Simulation summary

We ran r2SCAN+rVV10 on BaSrBiF2 in I4mm and found that its interband ε2 at 0.5 eV is 0.04, its interband ε2 at 0.75 eV is 0.01, its interband ε2 at 1 eV is 0.01, its interband ε2 at 1.25 eV is 0.10, its interband ε2 at 1.5 eV is 0.14 and its interband ε2 at 2 eV is 0.18.
We ran r2SCAN+rVV10 on Nb5S8 in P312 and found that its crystal density is 4.98 g/cc.
We ran r2SCAN shifted to the HSE06 gap on CeCuNTe in P4/nmm and found that its long-wavelength index of refraction is 3.95, its electronic dielectric constant is 15.6, its refractive index at a wavelength of 589 nm is 3.69, its birefringence Δn at long wavelengths is 0.013, its birefringence at a wavelength of 589 nm is 0.205 and its E_onset (direct absorption, α = 1/μm) is 0.86 eV.
When ZrSn3O8 in Immm (temperature: 300) is calculated with r2SCAN, the c-axis lattice thermal conductivity at 300 K from the Boltzmann transport equation with r2SCAN is 33.67 W m⁻¹ K⁻¹.
When Na2NiHfO4 in P2/m is calculated with r2SCAN+U, the energy separation to the next valence band of the same spin is 0.43 eV.
When Ba3PoSe2 in P-3m1 is calculated with r2SCAN+rVV10, the Ba 5p PDOS per atom integrated over occupied states is 6.0, the barium 5p band centre (filled states only, valence band top at zero) is -12.70 eV, the Po 6p PDOS per atom integrated over occupied states is 5.4, the polonium 6p band centre (filled states only, valence band top at zero) is -0.87 eV, the Se 4p PDOS per atom integrated over occupied states is 5.5 and the selenium 4p band centre (filled states only, valence band top at zero) is -1.55 eV.
We ran r2SCAN on Ni3Cu in Pm-3m and found that its rate of change of the top mode's frequency with pressure is 3.2 cm-1/GPa, its Grüneisen parameter γi of the highest-wavenumber mode is 2.23, its lowest Grüneisen parameter among modes from 50 cm-1 upward is 1.83 and its bulk modulus (K) is 206 GPa.
We ran HSE06+SOC on n-type carriers in Ba3P4 in Fdd2 and found that its maximum power factor per unit relaxation time (PF/τ) at 300 K is 8.1 ×10¹⁰ W/(m K² s), its maximum power factor per unit relaxation time (PF/τ) at 600 K is 23 ×10¹⁰ W/(m K² s) and its maximum power factor per unit relaxation time (PF/τ) at 900 K is 37 ×10¹⁰ W/(m K² s).
We ran r2SCAN+rVV10 on Ba2BiSe4 in Pbam and found that its CIE L* is 54, its a* value is 0.00, its CIE b* is -12 and its C*ab is 12.
We ran r2SCAN+rVV10 on BaWO4 (001) with a WN (10-12) overlayer (remark: this method failed a lab check: work of separation) and found that its W_sep is 2.13 J/m².
When diffusion of silicon-site oxygen via silicon vacancies in diamond-cubic silicon (q=0, unpaired electrons: 2) is calculated with RPA+ on r2SCAN's orbitals (remark: If the spin changes on the way, to 0 unpaired electrons, the barrier in r2SCAN could be as low as 1.97 eV; If the spin changes on the way, to 0 unpaired electrons, the barrier in HSE06 could be as low as 2.16 eV; In r2SCAN, in the smaller cell, this record's own spin lies at only 1.89 eV at the highest saddle of the path with 0 unpaired electrons; The program warned of lost_moment; this method missed its lab check), the 3D migration barrier is 2.26 eV.
Measurements on In2S3 (R-3c) find a volume of 21.83 Å³/atom (diffraction). We ran r2SCAN on In2S3 in Imm2 and found that its mean atomic volume is 27 Å³ per atom.
When Li2Cd3SiTe3S3 in P1 is calculated with r2SCAN, the B0 is 35 GPa.
We ran r2SCAN+rVV10 with HSE06 band edges on O vacancy in Bi2WO4(TeO3)2 in C2/c (site 8f at 0.0 0.1 0.9, in the growth that favours it most) and found that its formation energy in the +2 charge state with the Fermi level at the valence band maximum is -2.64 eV, its formation energy in the +1 charge state with the Fermi level at the valence band maximum is -0.39 eV, its formation energy in the 0 charge state with the Fermi level at the valence band maximum is 1.42 eV, its formation energy in the -1 charge state with the Fermi level at the valence band maximum is 6.10 eV and its formation energy in the -2 charge state with the Fermi level at the valence band maximum is 9.44 eV.
We ran r2SCAN on amorphous Hf-Al-O (cation ratio Hf:Al = 85:15) (remark: a learned potential made the glass) and found that its static k value is 16.822.
We ran r2SCAN+SOC on electrons in Al2WO6 in P-31m and found that its maximum power factor per unit relaxation time (PF/τ) at 300 K is 20 ×10¹⁰ W/(m K² s), its maximum power factor per unit relaxation time (PF/τ) at 600 K is 37 ×10¹⁰ W/(m K² s) and its maximum power factor per unit relaxation time (PF/τ) at 900 K is 44 ×10¹⁰ W/(m K² s).
When PdC10N2H10Cl4 in C2/m is calculated with HSE06, the theoretical band gap Eg is 2.5 eV.
We ran r2SCAN on ScHf6N8 in Fm-3m and found that its N(EF) including spin-orbit coupling is 0.12 per eV per atom and its E_coh with spin-orbit coupling is 7.15 eV per atom.
We ran r2SCAN on La2Ni2GeSi in P-6m2 and found that its shear modulus μ is 30.3 GPa, its elastic modulus (E) is 82.1 GPa, its Poisson's ratio (μ) is 0.35, its crystal density is 6.56 g/cc, its bulk modulus B is 93.1 GPa and its A^U is 0.23.
We ran r2SCAN on Gd2Cr2C3 in C2/m (remark: metallic, and in good metals electrons carry most of the heat) and found that its ratio of bulk modulus to shear modulus is 2.16, its compressional wave velocity is 5.50 km/s, its transverse elastic wave velocity vt is 2.94 km/s, its Debye-averaged speed of sound is 3.28 km/s, its Debye characteristic temperature is 408 K and its theoretical minimum κL is 1.1 W m⁻¹ K⁻¹.
When Ba2Sr3Bi3 in P63/mcm is calculated with r2SCAN+rVV10, the bulk resistivity times mean free path along the axis where the product is largest is 493 ×10⁻¹⁶ Ω m² and the transport spin polarisation is -12 %.
We ran r2SCAN on a (010) film of CdNiF4 (about 10 Å thick ({110} on the underlying tetragonal axes), with Cl for the outermost F) and found that its electron affinity (EA) is 5.1 eV.
When the (001) surface plane of TlHgAsS3 in Cmce (Tl termination above AsS2) is calculated with r2SCAN+rVV10, the azimuthally averaged tensile surface stress is 0.0 N/m.
When WCoNi2 in I-4m2 is calculated with r2SCAN, the magnetic moment is 0.0 Bohr magnetons per atom.
We ran r2SCAN on the amorphous Si0.9Al0.1N1.3/Ga2AsSb interface (remark: a learned potential made the glass; this method failed its lab check) and found that its insulator mass density ρ is 2.785 g/cc and its ε_inf (insulator) is 3.900.
We ran r2SCAN on VRhAl2 in P4/mmm and found that its dNN(Rh–Al) is 2.56 Å and its dNN(V–Al) is 2.72 Å.
We ran r2SCAN on the (111) surface of Ni3FeSe4 in P-43m and found that its surface energy σ is 0.5 J/m².
We ran r2SCAN with HSE06 band edges on amorphous HfO2 with a crystalline MoRu overlayer, interfacial oxygen 4.5 nm⁻² (remark: a learned potential made the glass; doubtful) and found that its hole Schottky barrier is 3.433 eV.
When TiGeO4 in I-4m2 (-1% biaxial strain in the (001) plane) is calculated with HSE06+BSE, the binding energy of the lowest zero-momentum exciton is 0.439 eV, the lowest bright exciton energy is 3.894 eV and the RI at 589 nm (incl. excitons) is 2.320.
We ran r2SCAN+rVV10 with HSE06 band edges on Fm-3m LaP(100) on P-4m2 AlGaAs2(100) [zincblende (110)] and found that its hole barrier from LaP into AlGaAs2 is 0.50 eV and its electron barrier from AlGaAs2 into LaP is -1.17 eV.
We ran r2SCAN on YMn2Al2C in P4/mmm and found that its mean atomic volume is 15 Å³ per atom.
When the (001) surface of Pt4AuSn in P21/m (20.8 Å film) is calculated with r2SCAN, the mean NN distance is 2.782 Å, the separation of the film's two opposite outermost atomic planes is 18.90 Å and the min. internuclear distance is 2.745 Å.